First-principles data

Crystal, Symmetry, Case, Theory, Result, measured
AgCaAsS₄, I4̄, -, mBJ, computed minimum direct band gap 2.611 eV, -
K₂TaSBr₅, I4mm, -, GW (G0W0 from r²SCAN), computed minimum direct band gap 3.812 eV, -
β-cristobalite SiO2, I-42d, +4.5% shear strain between [100] and [001], revPBE0, computed minimum direct band gap 8.405 eV; strain-induced change in total energy 2.953 meV atom⁻¹; shearing stress 1.583 GPa, "unstrained SiO2 (P42/mnm): optical gap = 8.75 eV (single crystal, 290 K, optical absorption threshold)"
wurtzite-stannite Cu₂ZnSnS₄, -, -, AM05, computed minimum direct band gap 0.383 eV, -
ScZn₃InO₆, R3m, at 8 GPa, DFT-HSE06, computed minimum direct band gap 3.213 eV, -
BaCdPCl, R3m, -, DFT-HSE06, computed minimum direct band gap 1.983 eV, -
AlSiCN, P3m1, -1.6% uniaxial deformation along [112̄0], DD-r²SCANH, computed minimum direct band gap 5.897 eV, -
LaBiAl2O6, Imm2, -, DFT-HSE06, computed minimum direct band gap 5.014 eV, -